Computed values

hexagonal NiS by optB88-vdW => bulk elastic modulus 136 GPa; vs experiment: bulk modulus = 156 GPa (NiAs type, diamond-anvil powder XRD)
Be₂TeSe (space group I-42d) by r2SCAN+rVV10 => bulk elastic modulus 70 GPa
Pt₄Co₄Al (space group I4/mmm) by SevenNet-0 (machine-learned potential) => bulk elastic modulus 203 GPa
Zn₃CdSeS₂Te (space group Cm) by Stillinger-Weber (force field) => bulk elastic modulus 75 GPa
Ca₂Zn₃ (space group Immm) by DFT (PBEsol) => bulk elastic modulus 45 GPa
TlAsTe₂ (space group R3m) by PET-OMat-S (machine-learned potential) => bulk elastic modulus 32 GPa
Cs₂CrF₆ (space group Fm-3m) by r2SCAN+U => bulk elastic modulus 18 GPa
Ba4GeTeBr2 (space group P2/m) by r2SCAN meta-GGA => bulk elastic modulus 22 GPa
Ca₆Cr₂N₆H (space group R-3) by r2SCAN meta-GGA => bulk elastic modulus 94 GPa
Mn₃GaC (space group Pm-3m) by r2SCAN meta-GGA => bulk elastic modulus 115 GPa
Ca₃Rh₂Zn₄ (space group C2/m) by r2SCAN meta-GGA => bulk elastic modulus 56 GPa
SrBe3O4 (space group P-62c) by r2SCAN meta-GGA => bulk elastic modulus 148 GPa
ZrGeO4 (space group Cmmm) by PET-OMAD-S (machine-learned potential) => bulk elastic modulus 215 GPa; vs experiment: ZrGeO4 (I41/a): bulk modulus = 238 GPa (high-pressure angle-dispersive powder X-ray diffraction)
FeRhO3 (space group R-3) by r2SCAN+U => bulk elastic modulus 225 GPa
L12 Fe3Al (space group Pm-3m) by EAM (force field) => bulk elastic modulus 97 GPa; vs experiment: Fe3Al (Fm-3m): bulk modulus = 136 GPa (298 K, isothermal)
Ni₃Sn₄ (space group C2/m) by LAK => bulk elastic modulus 94 GPa
ScMn₆Sn₂Ge₄ (space group P6/mmm) by r2SCAN meta-GGA => bulk elastic modulus 107 GPa
GaAl₅As₆ (space group Pmm2) by r2SCAN meta-GGA => bulk elastic modulus 76 GPa
BaSr₃Zn₄Sn₁₉ (space group R3) by r2SCAN+rVV10 => bulk elastic modulus 43 GPa
Zr3Ni2In3 (space group P-62m) by r2SCAN meta-GGA => bulk elastic modulus 120 GPa
Ag₂TlPBr₆ (space group R-3) by DFT (PBEsol) => bulk elastic modulus 13 GPa
Cd₃HgSe₂STe (space group Cm) by PET-MAD-S 1.6 (machine-learned potential) => bulk elastic modulus 46 GPa
La₃Ir₇Zn₂ (space group R-3m) by r2SCAN meta-GGA => bulk elastic modulus 183 GPa
CBr2OS (space group P21/c), on the lattice of CCl2OS by r2SCAN+D3(BJ) => bulk elastic modulus 20 GPa